Y3Co2Ga in P4/mmm
functional: r2SCAN
E_f: -0.34 eV per atom

rock-salt magnesium monoxide, Li–vacancy defect pair (Li_Mg–V_Mg)
functional: r2SCAN
lowest calculated energy vs. the NN pair (charge -3, separation 4.21 Å): -0.15 eV

Cs4SnO4 in P21/c
functional: r2SCAN+rVV10
remark: without LO-TO splitting
maximum zone-center phonon frequency (no LO-TO splitting): 642 cm⁻¹

CuZrHf in Fmmm
functional: r2SCAN
remark: the magnetic order is undecided
net magnetic moment μ: 0.05 μB per atom

GaNaRb₂I₄ in P2/m
functional: r2SCAN+rVV10
nearest-neighbour bond length d(Na–I): 3.27 Å
nearest-neighbour bond length d(Ga–I): 3.32 Å
nearest-neighbour bond length d(Rb–I): 3.58 Å

CaC2-type barium dioxide, +1.5% [001] uniaxial strain
functional: PBEsol
minimum optical phonon frequency ω_min at the Γ point (imaginary modes negative): 150.3 cm⁻¹
average ε∞: 3.644
directionally averaged long-wavelength refractive index: 1.909
double refraction (ne − no): 0.039
experiment: unstrained BaO2 (I4/mmm): refractive index = 1.85 (at 589 nm, greatest principal value)

rock-salt MgO(100)/pyrite-type PtAs₂(100) interface
functional: r2SCAN+rVV10
work of separation: 0.44 J m⁻²
shortest nearest-neighbour distance across the interface: 2.97 Å
potential step due to the interface dipole: -0.36 eV

wurtzite boron monophosphide, biaxially strained by +2.25% in the (112̄0) plane, cell otherwise fixed
functional: HSE06
remark: without LO-TO splitting
maximum zone-center phonon frequency (no LO-TO splitting): 817 cm⁻¹
experiment: unstrained BP (zinc blende, F-43m): highest zone-centre phonon = 794 cm⁻¹ (300 K, Raman scattering)